DFT results

Q: What does r2SCAN give for SrPd8Ga4 [I4/mmm]?
A: The real part of the dielectric function at 633 nm is -5.4 and the ε_2 at 633 nm is 16.

Task: estimate the r2SCAN result for HfTa2B4 [Immm].
Answer: density of states at the Fermi energy including spin-orbit interaction 0.12 per eV per atom and cohesive energy E_c including the spin-orbit interaction 7.50 eV atom⁻¹

Q: What does r²SCAN+U give for V3O(PO4)3 [P2_1/m]?
A: The total magnetic moment per atom is 0.2 Bohr magnetons per atom.

Q: What does r2SCAN give for Ni5Pd [Cmmm]?
A: The magnetic moment at the Pd site is 0.27 μ_B.

Q: What does r²SCAN+U give for FeP2O7 [P2_1]?
A: The energy separation to the next valence band of the same spin is 0.12 eV.

Q: What does LAK give for Hf5S2Se6Te2 [P3m1] (+1.2% biaxial strain in the (0001) plane)?
A: The average DOS within approximately ±0.4 eV of the Fermi level is 0.155 states/eV per atom.

Q: What does r2SCAN give for Y2RhGa2 [C2/m]?
A: The electric field gradient V_zz at Rh is -6.89 ×10²¹ V/m² and the quadrupole asymmetry parameter for rhodium is 0.30.

Task: estimate the r²SCAN+rVV10 result for RbNaHgI4 [P2_1/m].
Answer: ΔE_f -1.0 eV atom⁻¹

Task: estimate the r2SCAN result for CuVO3F [P-1] (at 600 K).
Answer: lattice thermal conductivity along the a axis 3.8 W m-1 K-1, lattice thermal conductivity along [010] 2.7 W m-1 K-1 and phonon thermal conductivity parallel to c 3.8 W m-1 K-1

Task: estimate the r2SCAN result for FePtP [P4/nmm].
Answer: elastic constant C11 223 GPa, elastic constant C12 112 GPa, elastic constant C13 99.9 GPa, elastic constant C33 291 GPa, elastic constant C44 13.0 GPa and elastic constant C66 74.8 GPa

Q: What does r²SCAN+U give for Bi2NiO6 [P4_2/mnm] (600 K)?
A: The κ_L ∥ a (within one 100 nm grain) is 3.8 W m-1 K-1, the lattice contribution to the thermal conductivity along b within one grain of size 100 nm is 3.8 W m-1 K-1 and the single-grain lattice thermal conductivity κ_l (c axis, 100 nm grain) is 3.5 W m-1 K-1.

Q: What does r2SCAN give for SrTiC [P4_2/m]?
A: The total magnetic moment per atom is 0.0 Bohr magnetons per atom.

Q: What does r2SCAN give for Y3MgAl [Cmcm]?
A: The number of electrons outside the atoms per formula unit is 0.15.

Task: estimate the r²SCAN+rVV10 result for a-Hf0.44Zr0.38Y0.18O1.91 (remark: a learned potential made the glass; this method failed its lab check; its conductivities tend to be low).
Answer: vibrational thermal conductivity at 100 K in the Allen–Feldman model 0.437 W m-1 K-1, vibrational thermal conductivity at 150 K in the Allen–Feldman model 0.618 W m-1 K-1, vibrational thermal conductivity at 200 K in the Allen–Feldman model 0.749 W m-1 K-1, vibrational thermal conductivity at 250 K in the Allen–Feldman model 0.841 W m-1 K-1, vibrational thermal conductivity at 400 K in the Allen–Feldman model 0.984 W m-1 K-1 and vibrational thermal conductivity at 500 K in the Allen–Feldman model 1.03 W m-1 K-1

Q: What does r²SCAN+rVV10 give for Ca3WO6 [R-3]?
A: The ΔE_f is -3.1 eV atom⁻¹.
In the lab, Ca3WO6 (P21/c) shows a formation enthalpy of -2933 kJ/mol (298 K).

Q: What does HSE06 give for Ba2Si3O8 [P2_1]?
A: The high-frequency relative permittivity is 2.61, the refractive index n is 1.61, the birefringence is 0.024, the electronic zero-frequency reflectivity R(0) is 0.055 and the electronic polarizability volume is 17.0 Å³ per formula unit.
In the lab, Ba2Si3O8 (P21/c) shows a refractive index of 1.62 (powder, at 589 nm, least principal value, immersion).

Q: What does r2SCAN give for Cs2Zn4V4O15 [C2/c]?
A: The energy above hull (E_hull) is 0.0 meV per atom, the E_coh is 5.03 eV atom⁻¹ and the crystal density is 3.73 g/cc.

Task: estimate the HSE06 result for the GaO (001) surface [P4_12_12] (outermost layer Ga, subsurface O, from the bulk band edges).
Answer: E_vac − E_VBM 6.5 eV

Q: What does Boltzmann equation in r²SCAN give for LaOSe [Cmce] (temperature: 300)?
A: The Tr(κ_L)/3 at room temperature from DFT (r2SCAN) and the Boltzmann transport equation is 2.86 W m-1 K-1, the minimum principal component of κ_ph(300 K) from the BTE at the r²SCAN level is 1.70 W m-1 K-1, the ratio of largest to smallest principal lattice thermal conductivity at room temperature from the phonon Boltzmann equation at the r²SCAN level is 2.08, the mean relative phonon linewidth at room temperature (BTE, r2SCAN) is 3.35 % and the off-diagonal fraction κ_OD/κ_L at room temperature (BTE, r2SCAN) is 8.29 %.

Q: What does HLE17 give for AgAl3P2Se2 [P-4m2] (in the AgAl3As2Se2 lattice)?
A: The electron effective mass is 0.21 m_e.

Q: What does r2SCAN give for Ta4MnSi3 [I4/mcm]?
A: The G-modulus is 128 GPa and the Young's modulus of elasticity is 319 GPa.

Q: What does r2SCAN give for SrAg2SiSe4 [I-42m]?
A: The total magnetic moment per atom is 0.0 Bohr magnetons per atom.

Task: estimate the r2SCAN result for Zr3In [Pm-3m].
Answer: average phonon frequency of the Zr atoms 140 1/cm and average phonon frequency of the In atoms 127 1/cm

Task: estimate the r²SCAN+rVV10 result for C12H10Cl2N2O6 [P-1].
Answer: energy above hull (E_hull) 216 meV per atom, E_coh 5.01 eV atom⁻¹ and crystal density 1.90 g/cc